When hexagonal NaPd2Zn3 (space group P6/mmm, #191) is calculated with phonons alone in PBEsol, at 300 K, the electron mean free path at 300 K is 21.9 nm.
When orthorhombic VO2 (space group Pbcn, #60) (double counting: following, kelvin: 600) is calculated with PBEsol+DMFT at 600 K, paramagnetic, the paramagnetic DMFT band gap is 0.0 eV, the DFT+DMFT mass enhancement factor is 2.5, the DMFT electronic specific heat coefficient per formula unit is 21.9 mJ/(mol K²), the largest long-lived local moment of the paramagnet along a single axis from dynamical mean-field theory is 0.7 μ_B and the largest instantaneous local magnetic moment along one axis from DMFT is 1.58 μ_B. Experimentally, VO2 (phase not stated) has a band gap of 0.67 eV (semiconducting state, below transition).
We ran r2SCAN, of the electrons alone, at long wavelengths on tetragonal MgIn2SiP4 (space group I-42m, #121) and found that its refractive index (RI) is 2.936 and its birefringence Δn is 0.042.
When alpha-SnSe is calculated with r2SCAN+rVV10, the density is 6.04 g/cc, the energy relative to competing phases is -92 meV per atom and the cohesive energy is 3.56 eV atom⁻¹. Measurements on it find a density of 6.18 g/cm³ (orthorhombic) and a cohesive energy of 619 kJ/mol (heats of formation).
When trigonal RuAgCu2 (space group P3m1, #156) is calculated with SevenNet-0 (machine-learned potential), the formation energy is 0.28 eV atom⁻¹.
We ran a learned potential, on a structure that the potential relaxed and DFT didn't on hexagonal Li5Mn6O14 (space group P63, #173) and found that its V_MLIP (MLIP-relaxed geometry, not DFT-relaxed) is 9.80 Å^3/atom, its MLFF formation energy E_form of the MLFF-optimised structure without DFT re-optimisation is -2.002 eV atom⁻¹ and its machine-learned force field energy above the hull of competing phases (MLFF-optimised geometry, not optimised by DFT) is 111 meV per atom.
When Rb2Cd2TeO6 (space group C2/m) is calculated with DFT (r2SCAN), the volume per atom is 16.7 Å^3/atom.
When orthorhombic MgCoGa2 (space group Cmcm, #63) is calculated with DFT (r2SCAN), the density is 6.09 g/cc, the energy relative to competing phases is 74 meV per atom, the cohesive energy is 3.17 eV atom⁻¹ and the density of states at the Fermi level is 0.52 per eV per atom.
We ran r2SCAN+rVV10 on monoclinic Sn4Ge3As2Te7 (space group Cm, #8) and found that its density is 6.21 g/cc, its cohesive energy is 3.21 eV atom⁻¹ and its density of states at the Fermi level is 0.05 per eV per atom.
We ran r2SCAN, for the best-conducting or the mean polarisation on orthorhombic TiOF (space group Pmmn, #59) and found that its lowest plasmon resonance energy (max-conductivity or avg. polarization) is 2.71 eV.
When RbReO4 (space group I41/a) is calculated with r2SCAN, of the electrons alone, at long wavelengths, the refractive index (RI) is 1.602 and the birefringence Δn is 0.025.
We ran PBEsol+DMFT at 600 K with a fixed double counting on CuAl2-type FeGe2 (double counting: fixed, kelvin: 600) and found that its magnetic-ion contribution to the states at the poorer edge of the DMFT gap (0 if there is no gap or a wide band sets it) is 0.0 %.
When Cu3Au-type ZrIr3 is calculated with DFT-PBEsol, the volume per atom is 15.2 Å^3/atom. In experiments on ZrIr3 (Pm-3m), the volume is 15.33 Å³/atom (diffraction).
We ran r2SCAN, from the Fermi surface on ullmannite-type PdSbSe and found that its mean free-carrier plasma frequency ωpl is 2.93 eV.
We ran PW91 on hexagonal diamond Si (space group P63/mmc, #194) (+1% strain applied along the [1-100] axis) and found that its strain energy is 1.032 meV per atom and its stress along the uniaxial loading direction (positive for tension) is 1.638 GPa.
We ran PET-OMat-S (machine-learned potential) on Ga2CS (space group P63/mmc) and found that its elastic stiffness constant C11 is 223.1 GPa, its elastic stiffness constant C12 is 77.27 GPa, its elastic stiffness constant C13 is 45.48 GPa, its elastic stiffness constant C33 is 255.9 GPa and its elastic stiffness constant C44 is -11.14 GPa.